DFT results

monoclinic AlNbO₄, uniaxial strain ε = +3% along [010] / HSE06+BSE / lowest direct exciton binding energy: 1.108 eV / lowest dipole-allowed exciton energy: 4.340 eV / RI at 589 nm (incl. excitons): 2.093
Cl₆Cs₂KY (space group No. 14) / r²SCAN+rVV10 shifted to the HSE06 gap / threshold energy for direct absorption of 1 per micrometer: 6.89 eV / computed onset energy in excess of the band gap Eg: 0.14 eV / threshold energy for direct absorption of 10 per micrometer: 7.02 eV / direct absorption coefficient at 589 nm: 0.00 per μm / photovoltaic efficiency limit of a 0.5 μm film from direct optical transitions: 0.0 %
CuPtSr₂ (space group No. 160) / r²SCAN+rVV10 / ε2^inter(0.5 eV): 15 / ε2^inter(0.75 eV): 32 / ε2^inter(1 eV): 20 / ε2^inter(1.25 eV): 13 / ε2^inter(1.5 eV): 11 / ε2^inter(2 eV): 5.9
amorphous Ge25As20In14Se41 / r²SCAN+rVV10 (remark: a learned potential made the glass) / mass density (ρ): 5.109 g/cc / Young's modulus of elasticity: 35.628 GPa / average coordination number: 3.200 / average distance between bonded atoms: 2.546 Å / energy of formation: -0.205 eV atom⁻¹
Co₂FeSi(110)/Sc₂Te₃(001) interface / r²SCAN+rVV10 / shortest nearest-neighbor distance across the interface: 2.57 Å / interface dipole potential step ΔV: 0.23 eV
Hf₄MnRh₃ (space group No. 123), (110) surface plane, 11.4 Å thick / HSE06 / computed band gap: 0.00 eV
monoclinic NiP₂ (space group No. 15) / r2SCAN / ΔEf: -0.41 eV atom⁻¹; vs measured: formation enthalpy -129 kJ/mol (powder, thermochemical tables)
B₂GdNa₃O₆ (space group No. 14) / r2SCAN / Bader partial charge averaged over Na sites: 0.88 e / Bader partial charge averaged over Gd sites: 2.20 e / Bader partial charge averaged over B sites: 2.39 e / Bader partial charge averaged over O sites: -1.60 e
Eu2Mn5Al12 (space group R-3m) / r2SCAN / C11: 159 GPa / C12: 46.8 GPa / C13: 36.9 GPa / C33: 171 GPa / C44: 63.6 GPa / C14: 0.5 GPa
ErSe₂Tl (space group No. 166), absolute temperature 300 K / r²SCAN+rVV10 / force from third-order IFCs as % of that from second-order IFCs at classical thermal displacements: 21 / percent of heat-carrying phonon scattering due to four-phonon processes: 21 / percentage of lattice thermal conductivity from wave-like tunnelling: 4
Sn₃Y₂Zn₃ (space group No. 47) / r2SCAN / ε2^inter(0.5 eV): 103 / ε2^inter(0.75 eV): 44 / ε2^inter(1 eV): 34 / ε2^inter(1.25 eV): 29 / ε2^inter(1.5 eV): 35 / ε2^inter(2 eV): 26
C₂₈H₂₆N₄S₄ (space group No. 2) / r²SCAN+rVV10 / CBM effective mass: 18.00 m_e
As₃Ti₅ (space group No. 193) / r2SCAN / average volume per atom: 15.9 A^3/atom
P₂W (space group No. 36), ε_biax = -2% in the (001) plane / r2SCAN / frequency of the lowest Γ-point optical mode (negative values denote imaginary frequencies): 169.0 cm⁻¹
Y4PtGa3 (space group Imm2) / PET-MAD-S 1.6 (machine-learned potential) / bulk modulus B: 70 GPa
Cl₆PdS₂ (space group No. 2), 4 GPa / HSE06+D3 / frequency of the lowest Γ-point optical mode (negative values denote imaginary frequencies): 63.15 cm⁻¹